beta-GaS (P63/mmc): calculated and measured properties

Band gap: calculated: GW (G0W0 from HSE06) 2.96 eV; HSE06 with spin-orbit coupling, on the r2SCAN+rVV10 structure 2.33 eV; PBE0@PBE 2.94 eV; LDA 1.38 eV; HSE 2.33 eV; PBEsol+D3(BJ) 1.44 eV; G0W0 from HSE06, on the r2SCAN+rVV10 structure 2.95 eV; rVV10 1.07 eV; QSGW with the vertex 2.96 eV; mBJ, on the r2SCAN+rVV10 structure 2.24 eV; r²SCAN 2.11 eV; GW (G0W0 from PBE) 2.34 eV; PBE0 3.08 eV; revPBE 1.64 eV | lab: 2.5 eV; 2.52 eV (layered hexagonal, photoconductivity spectroscopy); 2.59 eV (beta polytype, hexagonal, 77 K)
Lattice thermal conductivity at 300 K: calculated: rVV10 18.2 W/(m K); rev-vdW-DF2 20.41 W/(m K); Boltzmann equation in the hybrid HSE06+D3, by the Boltzmann equation in HSE06 27.17 W/(m K); r2SCAN+D3(BJ) 26.38 W/(m K); PET-MAD-S 1.6+D3(BJ) (machine-learned potential) 24.83 W/(m K); PET-OMat-S+D3(BJ) (machine-learned potential) 21.41 W/(m K); r2SCAN+rVV10 27 W/(m K); Boltzmann equation in r2SCAN+rVV10 28.22 W/(m K) | lab: 10 W/(m K) (thermal conductivity, single crystal, in the basal plane, 295 K, steady-state heat flow)
Heat capacity at 300 K: calculated: r2SCAN+rVV10 44.8 J/(K mol GaS) | lab: 10.998 cal/(mol K) (heat capacity, 298 K); 46 J/(mol K) (heat capacity, 298.15 K)